Simulation summary

Ti4SiP (P4/mcc) / r2SCAN meta-GGA / formation energy: -0.89 eV per atom
Hf2FeCo3 (P63/mmc) / DFT (PBEsol) / formation energy: -0.40 eV per atom
MgCrO4 (P21/c) / r2SCAN meta-GGA / formation energy: -2.17 eV per atom; vs experiment: MgCrO4 (phase not stated): formation enthalpy = -1342.8 kJ/mol, or -2.3195 eV/atom (298 K)
SnZnS2, two-dimensional crystal / DFT (PBEsol) (remark: doubtful: it includes the strain energy of another functional's geometry) / formation energy: -0.43 eV per atom
Bi2RuFeO6 (P4/mmm) / r2SCAN meta-GGA / formation energy: -1.08 eV per atom
Sn4Pb2S3Te3 (P3m1) / HSE06 hybrid DFT (remark: doubtful: it includes the strain energy of another functional's geometry) / formation energy: -0.35 eV per atom
Ba2InO (Cmcm) / r2SCAN+rVV10 / formation energy: -1.62 eV per atom
NaCu2 (Fd-3m) / DFT (PBEsol) / formation energy: 0.16 eV per atom
IrSbS (Pca21) / r2SCAN meta-GGA / formation energy: -0.58 eV per atom
CsBC3ClF9 (P213) / r2SCAN meta-GGA / formation energy: -1.82 eV per atom
Au4In3Sn2Sb (P3m1) / r2SCAN+rVV10 / formation energy: -0.17 eV per atom
Ba2SrS3 (P-3m1) / DFT (PBEsol) / formation energy: -2.15 eV per atom
Cr2NiPt9 (P4/mmm) / r2SCAN meta-GGA / formation energy: -0.25 eV per atom
HfZr2N (Immm) / SCAN (remark: doubtful: it includes the strain energy of another functional's geometry) / formation energy: -1.05 eV per atom
InAlNbSe5 (P-1) / r2SCAN+rVV10 / formation energy: -0.80 eV per atom
hexagonal Ce3Al / r2SCAN meta-GGA / formation energy: -0.21 eV per atom; vs experiment: formation enthalpy = -108 kJ/mol (powder, 300 K, direct isoperibol calorimetry)
CaFeSi4O10 (P4/ncc) / r2SCAN+U / formation energy: -2.99 eV per atom
full-Heusler Ni2NbGa / vdW-DF2 / formation energy: -0.23 eV per atom
InTiO (P-6m2) / r2SCAN meta-GGA / formation energy: -1.53 eV per atom
Sr2CaUS6 (P21/c) / r2SCAN+rVV10 / formation energy: -2.02 eV per atom
LaRu2GeSi (I4mm) / HSE06 hybrid DFT (remark: doubtful: it includes the strain energy of another functional's geometry) / formation energy: -0.95 eV per atom
SrCu5P3 (Cmcm) / r2SCAN meta-GGA / formation energy: -0.42 eV per atom
Ga3BP3Bi (Amm2) / PET-OMat-S (machine-learned potential) / formation energy: -0.12 eV per atom
BePH3 (C2) / r2SCAN+rVV10 / formation energy: -0.10 eV per atom
ordered FeSn0.5Si0.5 (P4/mmm) / vdW-DF2 (remark: doubtful: it includes the strain energy of another functional's geometry) / formation energy: 0.60 eV per atom
BaPdRhGe2 (F222), ordered, space group F222 / MACE-MPA-0 (machine-learned potential) / formation energy: -0.70 eV per atom
Ba6Ge5N2 (Pmmn) / r2SCAN meta-GGA / formation energy: -0.74 eV per atom
Sr2ZnI6 (Pc) / r2SCAN meta-GGA / formation energy: -1.52 eV per atom
MgCdSnSe2S (Cm) / AM05 (remark: doubtful: it includes the strain energy of another functional's geometry) / formation energy: -0.68 eV per atom
Pd3AuBi8 (R-3) / r2SCAN+rVV10 / formation energy: -0.15 eV per atom
KLi4NBr2 (R-3m) / r2SCAN meta-GGA / formation energy: -1.15 eV per atom
GaPO4 (C2221) / r2SCAN meta-GGA / formation energy: -2.29 eV per atom; vs experiment: GaPO4 (trigonal, P3121): formation enthalpy = -1413 kJ/mol